## monoclinic Sc5S6 (space group C2/m)
r2SCAN results
energy above hull: 0.0 meV/atom
cohesive energy: 5.65 eV/atom
states at Fermi level: 0.43 per eV per atom
unenhanced Sommerfeld coefficient: 11.2 mJ/(mol K²)
density: 3.31 g/cm³

## trigonal TiNb2Te6 (space group P-31m)
a learned potential, harmonic, at constant volume, without any electrons' part, on a structure that the potential relaxed and DFT didn't results
harmonic heat capacity at 298 K by a learned potential: 216.0 J/(mol K)

## trigonal Mg6Rh2Pd (space group P-3m1)
r2SCAN results
energy above hull: 26 meV/atom
cohesive energy: 3.24 eV/atom
states at Fermi level: 0.24 per eV per atom
unenhanced Sommerfeld coefficient: 5.13 mJ/(mol K²)
density: 5.05 g/cm³

## monoclinic MnIn2AlS6 (space group C2/c)
r2SCAN results
vibrational entropy (50 K): 34 J/(mol K)
vibrational entropy (100 K): 97 J/(mol K)
vibrational entropy (200 K): 212 J/(mol K)
vibrational entropy (298 K): 298 J/(mol K)
vibrational entropy (600 K): 462 J/(mol K)
vibrational entropy (1000 K): 587 J/(mol K)

## orthorhombic V6WFe (space group Amm2)
r2SCAN results
energy above hull: 31 meV/atom
cohesive energy: 5.12 eV/atom
states at Fermi level: 0.88 per eV per atom
unenhanced Sommerfeld coefficient: 16.56 mJ/(mol K²)
density: 8.53 g/cm³
formation energy with spin-orbit coupling: -0.032 eV/atom

## orthorhombic Hf3Ga2Sb (space group Pbcm)
r2SCAN results
energy above hull: 0.0 meV/atom
cohesive energy: 5.17 eV/atom
states at Fermi level: 0.46 per eV per atom
unenhanced Sommerfeld coefficient: 6.54 mJ/(mol K²)
density: 11.54 g/cm³
formation energy with spin-orbit coupling: -0.619 eV/atom

## trigonal ordered W0.5Mo0.5SiC2 (space group P3m1)
PBEsol+DMFT results
electronic heat capacity coefficient γ: 4.852 mJ/(mol K²)

## tetragonal CaB2C2 (space group I4/mcm)
r2SCAN+rVV10, harmonic results
ratio of the lowest phonon gap's upper edge to its lower (1 if there is no gap) by r2SCAN: 1.03
zero-point energy by r2SCAN: 115.0 meV per atom
vibrational entropy at 298 K by r2SCAN: 54.5 J/(mol K)

## orthorhombic BaPt2Al3 (space group Cmcm)
r2SCAN results
energy above hull: 0.0 meV/atom
cohesive energy: 5.00 eV/atom
states at Fermi level: 0.34 per eV per atom
unenhanced Sommerfeld coefficient: 4.86 mJ/(mol K²)
density: 8.40 g/cm³
formation energy with spin-orbit coupling: -0.954 eV/atom

## hexagonal LaCuO2 (space group P6_3/mmc)
r2SCAN, quasi-harmonic to first order, at constant pressure, with the electrons' part, if any results
heat capacity at constant pressure at 300 K by r2SCAN: 84.4 J/(mol K)

## rhombohedral PdPtCu2 (space group R3m)
r2SCAN results
energy above hull: 31 meV/atom
cohesive energy: 4.52 eV/atom
states at Fermi level: 0.41 per eV per atom
unenhanced Sommerfeld coefficient: 3.88 mJ/(mol K²)
density: 13.17 g/cm³
formation energy with spin-orbit coupling: -0.119 eV/atom

## Ir2ZnGa (space group P4/mmm)
r2SCAN results
energy above hull: 11 meV/atom
cohesive energy: 5.03 eV/atom
states at Fermi level: 0.21 per eV per atom
unenhanced Sommerfeld coefficient: 2.04 mJ/(mol K²)
density: 15.83 g/cm³
formation energy with spin-orbit coupling: -0.366 eV/atom

## tetragonal Mg4VPt5 (space group P4/mmm)
r2SCAN results
energy above hull: 31 meV/atom
cohesive energy: 4.83 eV/atom
states at Fermi level: 0.34 per eV per atom
unenhanced Sommerfeld coefficient: 7.9 mJ/(mol K²)
density: 12.2 g/cm³
formation energy with spin-orbit coupling: -0.803 eV/atom

## C14 ZrAl2 (space group P6_3/mmc)
r2SCAN results
energy above hull: 0.0 meV/atom
cohesive energy: 4.90 eV/atom
states at Fermi level: 0.30 per eV per atom
unenhanced Sommerfeld coefficient: 2.13 mJ/(mol K²)
density: 4.57 g/cm³
observed: density = 4.561 g/cm³ (X-ray density)

## tetragonal ordered Hf0.8Zr0.2Co (space group P4/mmm)
PBEsol+DMFT results
electronic heat capacity coefficient γ: 9.668 mJ/(mol K²)

## trigonal Sr3CrV2O9 (space group P-3m1)
r2SCAN+U results
energy above hull: 40 meV/atom
states at Fermi level: 0.19 per eV per atom
unenhanced Sommerfeld coefficient: 6.6 mJ/(mol K²)
density: 5.48 g/cm³

## tetragonal Ca2NiN2 (space group I4/mmm)
r2SCAN results
vibrational entropy (50 K): 4.5 J/(mol K)
vibrational entropy (100 K): 25.0 J/(mol K)
vibrational entropy (200 K): 72.0 J/(mol K)
vibrational entropy (298 K): 110.0 J/(mol K)
vibrational entropy (600 K): 187.5 J/(mol K)
vibrational entropy (1000 K): 249.0 J/(mol K)

## tetragonal CaIrSi3 (space group I4mm)
r2SCAN results
energy above hull: 0.0 meV/atom
cohesive energy: 5.31 eV/atom
states at Fermi level: 0.37 per eV per atom
unenhanced Sommerfeld coefficient: 4.35 mJ/(mol K²)
density: 6.08 g/cm³
formation energy with spin-orbit coupling: -0.661 eV/atom
observed: Sommerfeld coefficient = 6.6 mJ/(mol K²) (from 0.35 to 5 K, by heat capacity, on single crystals)

## B2 RuAl
PBEsol+DMFT results
electronic heat capacity coefficient γ: 4.602 mJ/(mol K²)

## orthorhombic ZrVB3 (space group Cmcm)
r2SCAN results
energy above hull: 119 meV/atom
cohesive energy: 6.67 eV/atom
states at Fermi level: 0.20 per eV per atom
unenhanced Sommerfeld coefficient: 2.35 mJ/(mol K²)
density: 5.89 g/cm³

## tetragonal Ti3Ag4 (space group I4/mmm)
r2SCAN results
energy above hull: 53 meV/atom
cohesive energy: 3.64 eV/atom
states at Fermi level: 0.43 per eV per atom
unenhanced Sommerfeld coefficient: 7.00 mJ/(mol K²)
density: 8.08 g/cm³

## hexagonal PuPtIn (space group P-62m)
r2SCAN results
energy above hull: 0.0 meV/atom
cohesive energy: 4.70 eV/atom
states at Fermi level: 0.96 per eV per atom
unenhanced Sommerfeld coefficient: 6.81 mJ/(mol K²)
density: 13.66 g/cm³
formation energy with spin-orbit coupling: -0.903 eV/atom

## orthorhombic Mn2Zn6Ga (space group Fmmm)
r2SCAN results
energy above hull: 35 meV/atom
cohesive energy: 2.08 eV/atom
states at Fermi level: 0.36 per eV per atom
unenhanced Sommerfeld coefficient: 7.65 mJ/(mol K²)
density: 7.48 g/cm³

## monoclinic SrMg11Rh (space group C2/m)
r2SCAN results
energy above hull: 42 meV/atom
cohesive energy: 2.12 eV/atom
states at Fermi level: 0.53 per eV per atom
unenhanced Sommerfeld coefficient: 16.2 mJ/(mol K²)
density: 2.53 g/cm³